First-principles data

According to r2SCAN meta-GGA, Sc$_2$Au$_4$ZnAl [R$\bar{3}$m] has a ρλ product along the least favorable axis of 12.3 ×10⁻¹⁶ Ω m².

At the r2SCAN meta-GGA level, the (100) surface of PN2H [P212121] (ending in H (out of NH) over N, N (out of NH) and P) shows a surface energy γ of 1.2 J/m^2.

According to HSE06+SOC, holes in CaBiO$_3$ [R3] (remark: The holes are so heavy that they may hop rather than move in bands, which the calculation assumes) has a maximum PF/τ at 300 K of 11 ×10¹⁰ W/(m K² s), a maximum PF/τ at 600 K of 12 ×10¹⁰ W/(m K² s) and a maximum PF/τ at 900 K of 11 ×10¹⁰ W/(m K² s).

According to r2SCAN shifted to the HSE06 gap, Ac$_2$ZrN$_2$S$_2$ [I4/mmm] has a computed onset–gap separation (E$_{onset}$ − E$_{gap}$) of 0.01 eV, a direct optical absorption onset E$_{onset}$ at 10 μm⁻¹ of 3.20 eV, a 589 nm absorption coefficient due to k-conserving transitions of 4.4 per μm and an ideal solar conversion efficiency of a 0.5 micron thick PV cell without phonon-assisted absorption of 24.2 %.

According to r2SCAN meta-GGA, WCo2Al3 [P4/mmm] has an average volume per atom of 13 Å³ per atom.

According to HSE06 hybrid DFT, AgScO$_2$ [P6$_3$/mmc] has a computed band gap of 3.6 eV. In experiments on AgScO2 (R-3m), the optical gap is 3.8 eV (powder, diffuse reflectance).

According to r2SCAN+rVV10, Rb3Ce3PuS8 [R-3m] has a total magnetic moment per atom of 0.5 μB/atom.

At the WC level, Ca$_3$Al$_2$O$_6$ [I4/mmm] shows an orientationally averaged effective hole mass (harmonic average) of 1.008 m_0.

According to r2SCAN+SOC, holes in LaAl3(BO3)4 [R32] has a maximum PF/τ at 300 K of 4.9 ×10¹⁰ W/(m K² s), a maximum PF/τ at 600 K of 7.0 ×10¹⁰ W/(m K² s) and a maximum PF/τ at 900 K of 7.4 ×10¹⁰ W/(m K² s).

At the r2SCAN meta-GGA level, a (1 1 0)-oriented surface of Bi$_2$TeO$_6$ [Cmce] (terminated by half a plane of TeO$_2$ over O) shows a surface energy γ of 1.1 J/m^2.

According to GFN1-xTB (tight binding), cooperite (PtS) (-1% uniaxial strain along [100]) has a lowest optical phonon frequency at Γ (imaginary shown as negative) of 75.55 cm⁻¹.

At the r2SCAN meta-GGA level, Ag$_3$Zn$_4$Al$_2$ [C2/m] shows an average atomic basin volume of silver from Bader analysis of 19.5 Å³, an average atomic basin volume of zinc from Bader analysis of 14.4 Å³ and an average atomic basin volume of aluminum from Bader analysis of 11.9 Å³.